NiAs-type magnesium selenide [P63/mmc, #194] by MACE-MPA-0 (machine-learned potential) → atomic volume 21.1 Å³/atom
ordered W0.5Mo0.5Se2 [P-6m2, #187] by HSE06 hybrid DFT → calculated direct band gap 1.68 eV; vs measured: W0.5Mo0.5Se2 (alloy, P63/mmc): smallest direct gap = 1.6 eV (80 K, reflectance)
ordered Mg0.625Zn0.375Se [R3m, #160] by HSE06 hybrid DFT → calculated direct band gap 1.426 eV
Mo3Ag [Pm-3m, #221] by DFT (PBE) → atomic volume 15.9 Å³/atom
ordered Ge0.25Si0.75 [P3m1, #156], +0.8% biaxial strain parallel to (0001) by Tersoff (force field) → atomic volume 20.9 Å³/atom
B1 rubidium iodide, at a pressure of 4 GPa by GW (G0W0 from PBE) → calculated direct band gap 6.340 eV; vs measured: RbI (Fm-3m) at ambient pressure: band gap = 6.37 eV
Li2Be2SiS [P4mm, #99] by DFT-LDA (remark: doubtful) → electron effective mass m* 2.40 m_e
calcium ferrite-type NaScHfO4 by DD-r2SCANH with spin-orbit coupling → calculated electronic band gap 6.97 eV
lead selenate [I41/a, #88] by HISS → calculated Eg (HISS) 5.18 eV, calculated Eg^dir − Eg (HISS) 0.22 eV; vs measured: PbSeO4 (P21/c): band gap = 4.3 eV (powder, diffuse reflectance)
Ta2MoAu [Fm-3m, #225] by r2SCAN+rVV10 → density ρ 15.98 g/cm³, cohesive energy 6.58 eV atom⁻¹, N(EF) 0.61 per eV per atom
Tl2SeCl4 [P4/mmm, #123] by r2SCAN+rVV10 → density ρ 4.93 g/cm³, cohesive energy 2.66 eV atom⁻¹
ordered CdS0.75Se0.25 [Pm, #6] by r2SCAN meta-GGA → formation energy per atom -0.78 eV atom⁻¹
Ca3Fe2O6 [I4/mmm, #139] by r2SCAN+U → calculated direct band gap 2.75 eV
CaGeN2 [I-42d, #122] by a calculation of effective masses (r2SCAN on HSE06's structure, without spin-orbit coupling) → average hole effective mass 1.04 m_e, conduction-band density of states effective mass 0.32 m_e, m*e along the lightest axis 0.29 m_e, maximum directional electron effective mass 0.35 m_e, CB to CB+1 separation ΔE at the CBM k-point 1.29 eV, hole density-of-states effective mass (r2SCAN) 1.27 m_e
beta-tin [I41/amd, #141], +1.6% biaxial strain parallel to (001) by DFT (PBEsol) → lattice strain Δd/d0 of the (001) planes -1.638 %
Ge2VO6 [P42/mnm] by r2SCAN+U → density ρ 5.69 g/cm³, E_hull (compound itself excluded from the hull) -6 meV/atom
BiSbTe2Se [R3m, #160], nanosheet, 3-layer slab by r2SCAN+D3(BJ) (remark: doubtful: it includes the strain energy of another functional's geometry) → cleaving energy 0.36 J m-2
Cs5MnO4 [P-1, #2] by r2SCAN meta-GGA → maximum local moment m_max 2.99 μ_B, saturation magnetisation μ_0M_s 0.00 T, min(E_non-FM) − EFM -31.5 meV per magnetic atom
sodium hexachloromolybdate(III) [P-31c, #163] by r2SCAN+U+rVV10 → formation energy per atom -1.78 eV atom⁻¹
YRu2 [Fd-3m] by DFT (PBE) → formation energy per atom -0.27 eV atom⁻¹
NaTaCrH6 [F-43m] by DFT (PBE) → magnetic moment 0.00 μB per atom
CsCl-type AgCd, at a pressure of 6 GPa by r2SCAN meta-GGA → atomic volume 17.6 Å³/atom; vs measured: AgCd (Pm-3m) at ambient pressure: volume = 18.46 Å³/atom (diffraction)
alpha-potassium carbonate [P63/mmc, #194] by DFT (PBE) → atomic volume 17.2 Å³/atom; vs measured: K2CO3 (P21/c): volume = 15.71 Å³/atom (diffraction)
chalcopyrite-type NaPN2 by r2SCAN+rVV10 → modulus of rigidity (G) 92 GPa, E 228 GPa
YBi2O4I [P4/mmm, #123] by r2SCAN+rVV10 → density ρ 7.97 g/cm³, E_hull (compound itself excluded from the hull) -68 meV/atom, cohesive energy 4.94 eV atom⁻¹
BAl2P3 [Imm2, #44] by PET-OMAD-S+D3(BJ) (machine-learned potential) → orientation-averaged phonon thermal conductivity at 300 K 67.05 W/mK, directionally averaged lattice thermal conductivity at 300 K without isotope scattering 67.44 W/mK
Ga2YN3 [I-4m2, #119] by DFT (PBEsol) → atomic volume 13.3 Å³/atom
Nb2MoCN2 [P3m1, #156] by PET-MAD-S 1.6 (machine-learned potential) (remark: without LO-TO splitting) → highest optical phonon frequency at Γ 676 1/cm
AgCuGeTe3 [Cc, #9] by HISS → calculated Eg (HISS) 0.43 eV, calculated Eg^dir − Eg (HISS) 0.00 eV
Th2ScH6 [P-3m1] by r2SCAN+rVV10 → modulus of rigidity (G) 34 GPa, E 91 GPa
K2MnSe2 [Ibam, #72] by r2SCAN+rVV10 → density ρ 3.30 g/cm³, E_hull (compound itself excluded from the hull) -37 meV/atom, cohesive energy 3.43 eV atom⁻¹
niobium pentoxide [C2, #5] by r2SCAN meta-GGA → density ρ 5.55 g/cm³, E_hull (compound itself excluded from the hull) 354 meV/atom, cohesive energy 6.40 eV atom⁻¹; vs measured: Nb2O5 (phase not stated): density = 4.47 g/cm³ (given as specific gravity), cohesive energy = 6.85 eV per atom (atomization enthalpy at 298 K, from measured heats, thermochemical cycle)